First-principles data

When VB2 (vanadium diboride) in No. 166 is calculated with DFT (r2SCAN) (remark: doubtful), the intraband plasma frequency ω_p (isotropic average) is 1.904 eV, the c-axis Drude plasma frequency is 1.973 eV and the ρ_0λ along c is 46.36 10⁻¹⁶ Ω m². When Fe(SO4)(OH) (Pnma) is measured, the ordered moment is 4.55 μB (for Fe, 4.2 K, neutron powder diffraction). We ran DFT (r2SCAN) on tavorite-type basic ferric sulfate in No. 15 and found that its max. atomic moment is 3.92 Bohr magnetons, its saturation magnetic polarisation J_s is 0.00 T and its energy gain of the FM state over the most stable alternative spin configuration is -102 meV per magnetic atom. When Zr3Si2 in P4/mbm is calculated with DFT (PBE), the G-modulus is 88.5 GPa and the Young's modulus (Y) is 217 GPa. We ran PET-OMAD-S (machine-learned potential) on 3R-calcium digermanide and found that its bulk elastic modulus is 52 GPa. We ran DFT (r2SCAN) on NiTeO4 in No. 88 and found that its V/N is 11.0 Å³/atom. We ran r2SCAN+U on Cr4Pt3CeO12 in No. 204 and found that its crystallographic density D_x is 8.95 g/cc, its E_hull (compound itself excluded from the hull) is 77 meV atom⁻¹ and its total density of states (TDOS) at E_F is 0.25 per eV per atom. When Tl3CsI4 in No. 166 is calculated with DFT (r2SCAN), the crystallographic density D_x is 5.51 g/cc, the E_hull (compound itself excluded from the hull) is 9 meV atom⁻¹ and the cohesive energy per atom is 2.50 eV atom⁻¹. We ran DFT (r2SCAN) on AlSr2SbO6 in No. 164 and found that its crystallographic density D_x is 5.73 g/cc, its E_hull (compound itself excluded from the hull) is 36 meV atom⁻¹ and its cohesive energy per atom is 5.43 eV atom⁻¹. We ran r2SCAN+U on CrMnF4 in No. 2 and found that its crystallographic density D_x is 3.89 g/cc and its E_hull (compound itself excluded from the hull) is 20 meV atom⁻¹. We ran DFT (PBEsol) on NiAs-type CuSn in No. 194 (uniaxial strain ∥ [0001]: +1%) and found that its average lateral strain is -0.259 %. When TiNbCN in No. 156 (lattice parameters set to NbWCN values) is calculated with DFT (r2SCAN), the mean density of states in a window of roughly ±0.2 eV centred on E_F is 0.647 states/eV per atom and the ⟨v_F⟩ is 2.492 10⁵ m/s. When HoIr2 in Fd-3m is calculated with DFT (PBE), the G-modulus is 90 GPa and the Young's modulus (Y) is 235 GPa. When PbTiSc in No. 139 is calculated with DFT (PBE), the crystallographic density D_x is 7.33 g/cc, the E_hull (compound itself excluded from the hull) is 32 meV atom⁻¹, the cohesive energy per atom is 4.37 eV atom⁻¹ and the total density of states (TDOS) at E_F is 1.05 per eV per atom. When GeSi4C5 in No. 82 is calculated with DFT (r2SCAN), the V/N is 10.6 Å³/atom. When RhMg3 in No. 63 is calculated with DFT (r2SCAN), the crystallographic density D_x is 3.95 g/cc, the E_hull (compound itself excluded from the hull) is 33 meV atom⁻¹, the cohesive energy per atom is 2.95 eV atom⁻¹ and the total density of states (TDOS) at E_F is 0.32 per eV per atom. When Hf2CP in No. 194 is calculated with DFT (PBEsol), the crystallographic density D_x is 11.22 g/cc and the total density of states (TDOS) at E_F is 0.44 per eV per atom. We ran DFT (r2SCAN) on SnZrO4 in No. 30 and found that its crystallographic density D_x is 6.23 g/cc, its E_hull (compound itself excluded from the hull) is 44 meV atom⁻¹ and its cohesive energy per atom is 6.15 eV atom⁻¹. We ran r2SCAN+rVV10 on BiBr3 (bismuth bromide) in No. 14 and found that its net spin moment is 0.00 μ_B/atom. When SiGe in P-6m2 (+1.2% biaxial strain in the (0001) plane) is calculated with DFT (PBEsol) (remark: doubtful: the gap is so narrow that the bands may be inverted), the CBM effective mass is 0.12 mₑ. We ran the Bethe-Salpeter equation (on r2SCAN's bands) on 1T-zirconium disulfide and found that its E_b^BSE (lowest singlet exciton) is 0.276 eV, its energy of the first bright exciton relative to the lowest singlet exciton is 0.000 meV, its total oscillator strength of the lowest bright exciton is 0.48 per nm³, its f_osc (first bright exciton, optimal polarization) is 0.7 per nm³ and its ΔE_ST is 41.8 meV. When Al2PAs in No. 160 (at 1.5 gigapascals) is calculated with PBE0@PBE, the calculated minimum direct band gap is 3.628 eV. When MgAl2S4 (magnesium thioaluminate) in No. 166 is calculated with r2SCAN+rVV10, the formation energy is -1.38 eV atom⁻¹. We ran DFT (r2SCAN) on Mn6NbGe6 in No. 191 and found that its formation energy is -0.19 eV atom⁻¹. We ran DFT (r2SCAN) on AlBeNi2 in No. 225 and found that its crystallographic density D_x is 6.15 g/cc, its cohesive energy per atom is 4.68 eV atom⁻¹ and its total density of states (TDOS) at E_F is 0.51 per eV per atom. We ran DFT (r2SCAN) on Mo2CuO7 in No. 4 and found that its formation energy is -1.72 eV atom⁻¹. When AlGa2As3 in No. 119 is calculated with RPBE, the CBM effective mass is 0.04 mₑ. We ran DFT (r2SCAN) on Co5H in C2221 and found that its crystallographic density D_x is 8.92 g/cc, its cohesive energy per atom is 4.28 eV atom⁻¹ and its total density of states (TDOS) at E_F is 0.641 per eV per atom. When AlAg2CuLi2 in No. 139 is calculated with DFT (r2SCAN), the V/N is 14.4 Å³/atom. We ran DFT (PBEsol) on MoP in P-6m2 (+4.5% biaxial strain in the (10-10) plane, other dimensions held) and found that its lowest optical phonon frequency at Γ (imaginary shown as negative) is 332.4 cm^-1, its electron-phonon coupling constant λ is 0.326 and its average distance an electron travels between collisions at 300 K is 7.839 nm. When CdSe (P63mc) is measured, the volume is 28.05 Å³/atom (diffraction). When cadmoselite (cadmium selenide) is calculated with DFT-LDA, the V/N is 27.0 Å³/atom. When spinel MgLu2Se4 is calculated with r2SCAN+rVV10 (remark: without LO-TO splitting), the highest Γ-point phonon frequency is 270 cm^-1. We ran VASP (PBEsol) on CuInSe2 doped to 10^18.5 cm⁻³ with magnesium and prepared at a growth temperature of 550 °C, a copper share of 1 and an anion share of 1 and found that its log10 hole carrier concentration (cm-3) is 20.83, its acceptor transition level relative to the VBM is 0.0386 eV and its dopant supersaturation is -0.436 eV.